Simulation summary

| Formula | Symmetry | System | Theory | Remark | Result | measured |
|---|---|---|---|---|---|---|
| Gd4Ru3Pd | Im-3m | - | DFT (r2SCAN) | - | density 10.59 g/cm³; E_compound − E_competing phases 34 meV per atom; E_coh 5.27 eV/atom; electronic DOS g(E_F) 0.49 per eV per atom | - |
| BaAlF5 | C2/c | - | DFT (r2SCAN) | - | density 4.39 g/cm³; E_compound − E_competing phases 44 meV per atom; E_coh 5.46 eV/atom | BaAlF5 (α, orthorhombic, P212121): density 4.53 g/cm³ (powder) |
| cubic perovskite CsCaF3 | Pm-3m | - | DFT (PBEsol) | - | minimum optical phonon frequency ω_min at the Γ point (imaginary modes negative) 85.81 cm-1; mean κ_lat (T = 300 K) 2.408 W/m·K; orientation-averaged phonon thermal conductivity at 300 K for isotopically pure material 2.419 W/m·K | - |
| BaBiO2I | Cmcm | - | r²SCAN, Reuss's bound at 300 K | - | bulk modulus in the Reuss approximation at T = 300 K from the r2SCAN meta-GGA 31 GPa | - |
| LiMgPdAl | F-43m | - | DFT (r2SCAN) | - | r2SCAN resistivity of a square wire of width 8 nm at 300 K 16.0 uOhm cm | - |
| zincblende indium phosphide | - | +0.75% biaxial strain in the (001) plane | GFN1-xTB (tight binding) | - | strain energy 0.715 meV per atom; avg. in-plane stress (+ = tension) 0.579 GPa | - |
| ordered Ba0.5Sr0.5F2 | P2_1/m | - | DFT (r2SCAN) | - | computed electronic band gap 8.0 eV | - |
| MnNi3 | I4/mmm | - | DFT (r2SCAN) | - | largest local moment 3.51 μB; net magnetization 1.46 T; magnitude of the spin polarization at the Fermi level 65 % | MnNi3 (Pm-3m): ordered moment 3.18 μB (for Mn, ordered alloy, average Mn moment); MnNi3 (L1_2, Pm-3m): saturation magnetisation 1 T |
| Hg3TiMoO2F8 | P-1 | - | DFT (r2SCAN) | - | computed electronic band gap 2.6 eV | - |
| SrRh6Bi4 | P-6m2 | - | DFT (r2SCAN) | - | V/N 20 Å3/atom | - |
| NaN3 | R-3m | +1.6% biaxial strain in the (0001) plane, other dimensions held | DFT (r2SCAN) | - | mean nearest-neighbour distance 1.512 angstrom; shortest Na–neighbor distance in the first coordination shell 2.508 angstrom; longest Na bond length in the first coordination shell 2.508 angstrom | - |
| LuPdAl | P-62m | - | DFT (r2SCAN) | - | V/N 19 Å3/atom | - |
| Ag5AsO4 | I-4 | - | DFT (r2SCAN) | - | V/N 15 Å3/atom | - |
| Sr2FeO4 | Cmce | double counting: following, kelvin: 600 | PBEsol+DMFT at 600 K | - | magnetic-ion share of the DOS at whichever edge of that gap has the smaller share 0.0 % | - |
| Sc5N3P2 | R-3m | - | PET-OMat-S (machine-learned potential) | - | minimum optical phonon frequency ω_min at the Γ point (imaginary modes negative) 107.9 cm-1 | - |
| titanium dioxide(B) | - | - | DD-r²SCANH | - | E_g^dir − E_g (DD-r2SCANH) 0.21 eV | - |
| Ti2Mn2H | Imma | - | DFT (r2SCAN) | - | density 5.71 g/cm³; E_coh 3.84 eV/atom; electronic DOS g(E_F) 0.58 per eV per atom | - |
| beryllium silicate | I-42d | - | DFT (r2SCAN) | - | computed electronic band gap 6.9 eV | Be2SiO4 (R-3): band gap 8.5 eV (single crystal, 300 K, estimate from VUV reflection and luminescence excitation spectra) |
| Fe3Co2 | R-3m | transition: Curie | PBE linear response, Monte Carlo | - | Curie temperature from linear-response exchange parameters 1818 K | - |
| NaSnSi | P4/nmm | - | DFT (r2SCAN) | - | ρλ product along [001] 211.8 10⁻¹⁶ Ω m² | - |
| Re2Be2Si | I4/mmm | - | DFT (r2SCAN) | - | density 11.66 g/cm³; E_coh 5.27 eV/atom; electronic DOS g(E_F) 0.913 per eV per atom | - |
| B2 CaPd | - | - | WC | doubtful: the k-mesh, or the interpolation on it, may be too coarse | density of states N(E) averaged over approximately E_F ± 0.2 eV 0.391 states/eV per atom; average v_F 6.425 10⁵ m/s | - |
| NbRu2 | I4/mmm | - | DFT (PBEsol) | - | minimum optical phonon frequency ω_min at the Γ point (imaginary modes negative) 74.55 cm-1 | - |
| LaB2C4 | Cmmm | - | PBEsol, Reuss's bound at 300 K | - | Reuss-averaged bulk modulus at 300 K (PBEsol) 124 GPa | - |
| NaHg | I4/mmm | - | r²SCAN, for the best-conducting or the mean polarisation | - | lowest plasmon energy ħω_p (highest-conductivity or averaged polarization) 2.32 eV | - |
| AlNH2 | P3m1 | - | r²SCAN+rVV10 | - | density 1.86 g/cm³; E_compound − E_competing phases 130 meV per atom; E_coh 4.01 eV/atom | - |
| CaBi2 | Cmcm | - | r²SCAN+rVV10 | - | V/N 31 Å3/atom | volume 30.82 Å³/atom (diffraction) |
| antifluorite sodium selenide | - | - | DFT (LDA) | - | V/N 25 Å3/atom | volume 26.31 Å³/atom (diffraction) |
| manganese monosilicide | P4/mmm | - | DFT (r2SCAN) | - | largest local moment 1.71 μB; net magnetization 0.00 T; magnitude of the spin polarization at the Fermi level 0.0 %; E(lowest non-FM order) − E(FM) -66 meV per magnetic atom | MnSi (B20, P213): saturation magnetisation 0.205 T (bulk); MnSi (cubic B20, P213): ordered moment 0.4 μB (for Mn, helimagnetic ordered state) |
| CaRhBN | P4/nmm | - | DFT (r2SCAN) | - | magnetic moment 0.0 μ_B/atom | - |
| zinc-blende CdSe | F-43m | at 3 GPa | DFT (PBE) | - | V/N 28 Å3/atom | CdSe (P63mc) at ambient pressure: volume 28.05 Å³/atom (diffraction) |
| Tl2CaO2 | R-3m | - | DD-r²SCANH with spin-orbit coupling | - | E_g^dir − E_g (DD-r2SCANH) 0.00 eV | - |